[DFT (r2SCAN)] Zn3In2O6 [R3m], (0001) plane strained biaxially by +3%: V/N = 13 Å3/atom
[DFT (r2SCAN)] Ba2Ag2Zn4GaPb [C2], -2.4% uniaxial strain along [010]: V/N = 24 Å3/atom
[GFN1-xTB (tight binding)] Si3C [P3m1], at 10 gigapascals: V/N = 15 Å3/atom
[hybrid DFT (HSE06)] CaHg(O2)2 [P2_1/c]: V/N = 14 Å3/atom
[r2SCAN+rVV10] LiPdF6 [R-3]: V/N = 11 Å3/atom
[DFT (r2SCAN)] Sr3ZnAl4O10 [Pca2_1]: V/N = 14 Å3/atom
[r2SCAN+rVV10] Cs3CaPb2Cl9 [P-3m1]: V/N = 34 Å3/atom
[DFT (r2SCAN)] SrIn5Ga2 [Immm]: V/N = 26 Å3/atom
[DFT (r2SCAN)] Hf2Fe3Ir [P6_3/mmc]: V/N = 15 Å3/atom
[DFT (LDA)] Mg3CdS3Se [Cm]: V/N = 24 Å3/atom
[rev-vdW-DF2] Li2MgHgF6 [R3]: V/N = 12 Å3/atom
[DFT (r2SCAN)] HgInSb [C2/m]: V/N = 27 Å3/atom
[DFT (r2SCAN)] Sc2Rh4Ir2C [I4/mmm]: V/N = 14 Å3/atom
[DFT-PBEsol] ordered Sn0.5Ge0.5Pb2 [P3m1]: V/N = 37 Å3/atom
[DFT (r2SCAN)] HfPtZn2 [F-43m]: V/N = 16 Å3/atom
[SevenNet-l3i5 (machine-learned potential)] TaGe [Pnma]: V/N = 17 Å3/atom
[DFT (r2SCAN)] SrMg2P2 [I4/mmm]: V/N = 23 Å3/atom
[PBE+U] Co5NiO8 [R3m]: V/N = 10 Å3/atom
[DFT (r2SCAN)] Ce3MnAlS7 [P63]: V/N = 22 Å3/atom
[DFT-PBEsol] cubic diamond (C), (110) plane strained biaxially by -1.2%: V/N = 5 Å3/atom; vs lab value: unstrained C (Fd-3m): volume = 5.67 Å³/atom (293 K, diffraction)
[DFT-PBEsol] YPd2Al [P6_3/mmc], (0001) plane strained biaxially by +2%: V/N = 19 Å3/atom
[DFT (r2SCAN)] MgMn2Pd3 [Pmmm]: V/N = 15 Å3/atom
[DFT (r2SCAN)] RbEu(NH2)3 [C2/c]: V/N = 13 Å3/atom
[DFT (r2SCAN)] spinel Mg2GeO4: V/N = 10 Å3/atom; vs lab value: volume = 10.01 Å³/atom (diffraction)